Ac3SnSe2 (No. 15)
functional: r²SCAN+rVV10
formation energy: -1.79 eV per atom

Tl3La2NpSe6 (No. 12)
functional: r²SCAN+rVV10
formation energy: -1.55 eV per atom

Cs2TlWCl6 (Fm-3m)
functional: r²SCAN+U+rVV10
formation energy: -1.63 eV per atom

Mn5As4 (No. 36)
functional: r²SCAN
formation energy: -0.42 eV per atom

Rb2Mg5Sb4 (No. 63)
functional: r²SCAN+rVV10
formation energy: -0.66 eV per atom

Ba2AuSb (No. 225)
functional: r²SCAN+rVV10
formation energy: -1.10 eV per atom

Mn8Ge (No. 139)
functional: PET-OMat-S (machine-learned potential)
formation energy: -0.04 eV per atom

Sr0.25Ba1.75SiO4 (No. 62), statistically disordered mixed crystal
functional: r²SCAN
formation energy: -3.26 eV per atom

Rh2CuGe (Fm-3m)
functional: r²SCAN
formation energy: -0.39 eV per atom

Ca2Ir2Al (Immm)
functional: r²SCAN
formation energy: -0.69 eV per atom

YIn2PuSe4 (No. 10)
functional: r²SCAN+rVV10
formation energy: -1.39 eV per atom

hexagonal P4O10 (R3c)
functional: r²SCAN+rVV10
formation energy: -2.10 eV per atom
lab value: formation enthalpy = -713.2 kcal/mol, or -2.209 eV/atom (hexagonal (H form), 298 K)

C13H19NO5 (No. 4)
functional: r²SCAN+rVV10
formation energy: -0.27 eV per atom

YAgOTe (No. 129)
functional: r²SCAN
formation energy: -2.04 eV per atom

ScSi2 (No. 191)
functional: r²SCAN
formation energy: -0.38 eV per atom

AuSe (No. 12)
functional: r²SCAN
formation energy: -0.13 eV per atom
lab value: formation enthalpy = -8.361 kJ/mol (powder, 298.15 K, EMF of solid-state galvanic cells)

ordered Cs0.5Rb0.5InI4 (No. 148)
functional: r²SCAN+rVV10
formation energy: -1.02 eV per atom

Rb2BaV3F12 (No. 12)
functional: r²SCAN+U
formation energy: -3.34 eV per atom

PuH2Cl8 (No. 2)
functional: r²SCAN+rVV10
formation energy: -1.13 eV per atom

ordered Cd0.5Zn0.5Al1.5In0.5O4 (No. 8)
functional: optPBE-vdW
formation energy: -2.34 eV per atom

Au5Ag (No. 189)
functional: r²SCAN
formation energy: -0.03 eV per atom

hexagonal perovskite Ba5Nb4O15
functional: HSE06
formation energy: -3.02 eV per atom

gamma-Cu9Al4
functional: r²SCAN
formation energy: -0.23 eV per atom
lab value: formation enthalpy = -294 kJ/mol (298 K)

MgPd2 (No. 227)
functional: HSE06
remark: doubtful: it includes the strain energy of another functional's geometry
formation energy: -0.49 eV per atom